DFT results

Within r2SCAN+rVV10, KNaAsSe<sub>3</sub> (Cmcm, no. 63) is found to have a plasma frequency of 2.60 eV, an rms Fermi velocity ⟨v_F²⟩^(1/2) of 10.1 ×10⁵ m/s, a resistivity–mean free path product (ρλ) of 73.3 ×10⁻¹⁶ Ω m², a smallest principal plasma frequency of 0.09 eV, a largest principal plasma frequency of 4.50 eV and a best-axis ρλ of 24.5 ×10⁻¹⁶ Ω m². Within r2SCAN+rVV10, I41md TaP(101) on I41/amd YPO4(100) is found to have a shortest distance across the interface of 2.16 Å and an interfacial dipole energy of 0.591 eV. Within r2SCAN+rVV10, F-43m SiC(100) on Pm-3m Ca3PN(100) is found to have an interface separation energy of 2.83 J m⁻², a shortest distance across the interface of 1.64 Å and an interfacial dipole energy of 3.18 eV. Within r2SCAN+U, Ba<sub>3</sub>ZnMo<sub>2</sub>O<sub>9</sub> (C2, no. 5) is found to have a logarithmic volume derivative of the magnetic moment of 0.54 and a bulk modulus (K) of 139 GPa. yellow-phase RbSnI3 (Pnma) was studied in r2SCAN+rVV10 shifted to the HSE06 gap, where its calculated E<sub>onset</sub> − E<sub>g</sub> equals 0.13 eV, its direct absorption edge (α = 10 μm⁻¹) equals 3.39 eV, its direct absorption coefficient at 589 nm equals 0.00 per μm and its limiting efficiency of a 0.5-micrometre-thick solar cell based on the direct absorption spectrum equals 8.2 %. Sr<sub>2</sub>CaPbTe<sub>4</sub> (P2/m, no. 10) (+1% uniaxial strain along [001]) was studied in DFT (r2SCAN), where its longest Pb–X distance (X = first-shell neighbor) equals 3.288 Å and its average transverse strain equals -0.288 %. Within DFT (r2SCAN), Zr<sub>4</sub>InC<sub>2</sub>Te (P-6m2, no. 187) is found to have an absorption cross section per unit volume of a small sphere in water from 400 to 700 nm of 17 μm²/μm³ and an absorption cross section per unit volume of a small sphere in water from 700 to 1350 nm of 5.9 μm²/μm³. Within r2SCAN+rVV10, C7H14ClNO6 (P-1) is found to have a bulk modulus B of 14 GPa. Within DFT (r2SCAN), Ni<sub>6</sub>In<sub>2</sub>C (Fm-3m, no. 225) is found to have a real part ε<sub>1</sub> of the complex permittivity for 633 nm light of -2.7 and an imaginary part of the dielectric function at 633 nm of 13. LaZr<sub>4</sub>N<sub>6</sub> (Cmcm, no. 63) was studied in DFT (r2SCAN), where its La-5d N(E<sub>F</sub>) per eV per La atom equals 0.10, its La-4f N(E<sub>F</sub>) per eV per La atom equals 0.037, its Zr-4d N(E<sub>F</sub>) per eV per Zr atom equals 0.21 and its N-2p N(E<sub>F</sub>) per eV per N atom equals 0.031. SrNb7O9 (P4/mmm) was studied in DFT (r2SCAN), where its plasma frequency equals 2.95 eV, its rms Fermi velocity ⟨v_F²⟩^(1/2) equals 4.30 ×10⁵ m/s, its resistivity–mean free path product (ρλ) equals 26.3 ×10⁻¹⁶ Ω m², its smallest principal plasma frequency equals 1.65 eV, its largest principal plasma frequency equals 3.41 eV and its best-axis ρλ equals 20.0 ×10⁻¹⁶ Ω m². Within DFT (r2SCAN), RbIrS<sub>2</sub> (R-3m, no. 166) is found to have an E<sub>coh</sub> with spin-orbit coupling of 4.09 eV atom⁻¹. Within r2SCAN+U, Sr2FeGaO5 (Cmc21) is found to have a √⟨u_a²⟩ of Ga at 298 K of 0.065 Å, a root mean square displacement (RMSD) of Ga along the crystallographic b axis at 298 K of 0.082 Å, a root-mean-square displacement of gallium along the c axis at 298 K of 0.074 Å, a √⟨u_a²⟩ of O at 298 K of 0.085 Å, a root mean square displacement (RMSD) of O along the crystallographic b axis at 298 K of 0.092 Å and a root-mean-square displacement of oxygen along the c axis at 298 K of 0.085 Å. Mg4Pd3Cd (R-3m) was studied in rMS-RPBEl, where its electronic DOS in a window of about ±0.2 eV centered on the Fermi energy equals 0.357 states/eV per atom. Within DFT (r2SCAN), the Ba 3d core level of Ba<sub>3</sub>W<sub>2</sub>O<sub>9</sub> (R-3c, no. 167) (reference: barium, in space group 229) is found to have an E<sub>B</sub> measured from E<sub>VBM</sub> of 778.37 eV, a core-electron binding energy shift (ΔCEBE) of -2.13 eV, an initial-state contribution to the binding energy shift of -4.16 eV and a core-hole screening contribution to the binding energy shift of 2.03 eV. P<sub>2</sub>SeO<sub>7</sub> (Pa-3, no. 205) was studied in DFT (r2SCAN), where its bulk modulus B equals 74 GPa. Within r2SCAN+rVV10, AgGaP<sub>2</sub>S<sub>6</sub> (Pbca, no. 61) is found to have an E<sub>f</sub> of -0.42 eV atom⁻¹. Tl4MnI7 (P21/m) was studied in r2SCAN+U+rVV10, where its average volume per atom equals 41.5 Å^3/atom. V<sub>4</sub>AgGaC<sub>2</sub> (P-6m2, no. 187) was studied in DFT (r2SCAN), where its L* equals 77, its CIELAB red-green coordinate a* equals 1, its yellowness (b*) equals 2 and its C* (CIELAB color) equals 2. InAl<sub>4</sub>Sb<sub>5</sub> (Imm2, no. 44) was studied in r2SCAN+rVV10, where its modulus of rigidity equals 30 GPa and its elastic modulus (E) equals 76 GPa. La<sub>2</sub>Pd<sub>4</sub>ZnAl<sub>3</sub> (P-4m2, no. 115) was studied in DFT (r2SCAN), where its real part ε<sub>1</sub> of the complex permittivity for 633 nm light equals -8.7 and its imaginary part of the dielectric function at 633 nm equals 13. Within DFT (PBEsol), a (100) slab of Pt<sub>4</sub>Zn<sub>3</sub>Ga (I4/mmm, no. 139) (4.0 Å film) (remark: doubtful) is found to have an electronic DOS in a window of about ±0.2 eV centered on the Fermi energy of 0.476 states/eV per atom. Ni<sub>3</sub>PoO<sub>6</sub> (R3, no. 146) was studied in r2SCAN+U, where its shortest Ni–O distance equals 2.03 Å and its shortest Po–O distance equals 2.05 Å. NaCl-type strontium oxide was studied in DFT (r2SCAN), where its calculated lowest direct bandgap equals 3.88 eV. In experiments on SrO (Fm-3m), the smallest direct gap is 5.79 eV (NaCl structure, 2 K, at X). YSc<sub>2</sub>Al<sub>2</sub> (P4/mbm, no. 127) was studied in DFT (r2SCAN), where its (ρλ)_max (worst transport axis) equals 25.3 ×10⁻¹⁶ Ω m². Mn<sub>2</sub>CoGa (F-43m, no. 216) (+2.4% biaxial strain in the (111) plane, other dimensions held) was studied in DFT-LDA, where its net magnetic moment μ equals 1.96 μ_B/atom. Experiment gives unstrained Mn2CoGa (F-43m) a saturation moment per atom of 0.505 μB (polycrystal, SQUID magnetometry at 5 K in 5 T). black arsenic was studied in hybrid DFT (HSE06), where its calculated VBM–CBM gap equals 0.32 eV. When it is measured, the band gap is 0.29 eV (quoted from a scanning tunnelling study). CoPt<sub>3</sub>O<sub>6</sub> (Cmmm, no. 65) was studied in GW (G0W0@r2SCAN), where its calculated lowest direct bandgap equals 1.28 eV, its calculated band gap in the presence of spin-orbit coupling equals 1.21 eV, its VBM quasiparticle weight Z equals 0.72 and its quasi-particle pole strength at the conduction band bottom equals 0.73. Within r2SCAN+SOC, electrons in Bi2ScAlO6 (P21/c) is found to have a highest power factor normalised by the relaxation time at 300 K of 16 ×10¹⁰ W/(m K² s), a highest power factor normalised by the relaxation time at 600 K of 34 ×10¹⁰ W/(m K² s) and a highest power factor normalised by the relaxation time at 900 K of 43 ×10¹⁰ W/(m K² s). Within DFT (r2SCAN), Ta<sub>2</sub>FePt<sub>6</sub> (C2/m, no. 12) is found to have a ⟨q<sub>Bader</sub>⟩(Ta) of 1.71 e, a ⟨q<sub>Bader</sub>⟩(Fe) of 0.47 e and a ⟨q<sub>Bader</sub>⟩(Pt) of -0.65 e. Within DFT (r2SCAN), Pd6Zn5 (Immm) is found to have a ⟨q<sub>Bader</sub>⟩(Pd) of -0.40 e and a ⟨q<sub>Bader</sub>⟩(Zn) of 0.47 e. Ca2Ti2SnO8 (C2/m) (+1.5% uniaxial strain along [001]) was studied in HSE06+BSE, where its binding energy of the first direct exciton equals 1.076 eV, its first bright exciton energy E<sub>X</sub> equals 3.848 eV and its refractive index at 589 nm including excitonic effects equals 2.145.